Calculated properties

With r2SCAN, we obtain for HfTaCN (space group P4/mmm) a spectral bandwidth of optical hyperbolicity of 0.00 eV, a chroma C* of 36, a L* of 90, a red–green coordinate a* of -3, a b* value of 36 and a minimum plasma frequency over polarization directions of 8.07 eV.

Calculations on wurtzite zinc sulfide (space group P6₃mc) ((0001) biaxial strain, ε = -0.75%) with PBEsol yield an out-of-plane strain ε⊥ for the (0001) orientation of 0.471 %.

With r2SCAN, we obtain for ZnIn₂ (space group Fm3̄m) a θD from the mean sound velocity of 172.6 K.

Calculations on ordered ZnS₀.₇₅Se₀.₂₅ (space group P4̄3m) with HSE06@PBE yield a calculated energy band gap of 3.03 eV.

With PBE+D3(BJ), we obtain for 2H-tungsten diselenide ((0001) biaxial strain, ε = +2%) a calculated energy band gap of 0.84 eV. In experiments on unstrained WSe2 (2H, P63/mmc), the band gap is 1.2 eV.

Calculations on LiCaF₃ (space group Pm3̄m) with PET-MAD-S 1.6 (machine-learned potential) (remark: without LO-TO splitting) yield a highest Γ-point phonon frequency of 593 cm^-1.

With r²SCAN+rVV10, we obtain for CaRu2O6 (space group Imm2) a density of 5.30 g/cc and a cohesive energy of 5.20 eV atom⁻¹.

Calculations on K2BaSnTe4 (space group I-42m) with r2SCAN yield a density of 4.59 g/cc and an energy above the convex hull of competing phases of 5 meV/atom. In the lab, K2BaSnTe4 (cubic) shows a density of 4.745 g/cm³ (single crystal, calculated from X-ray cell).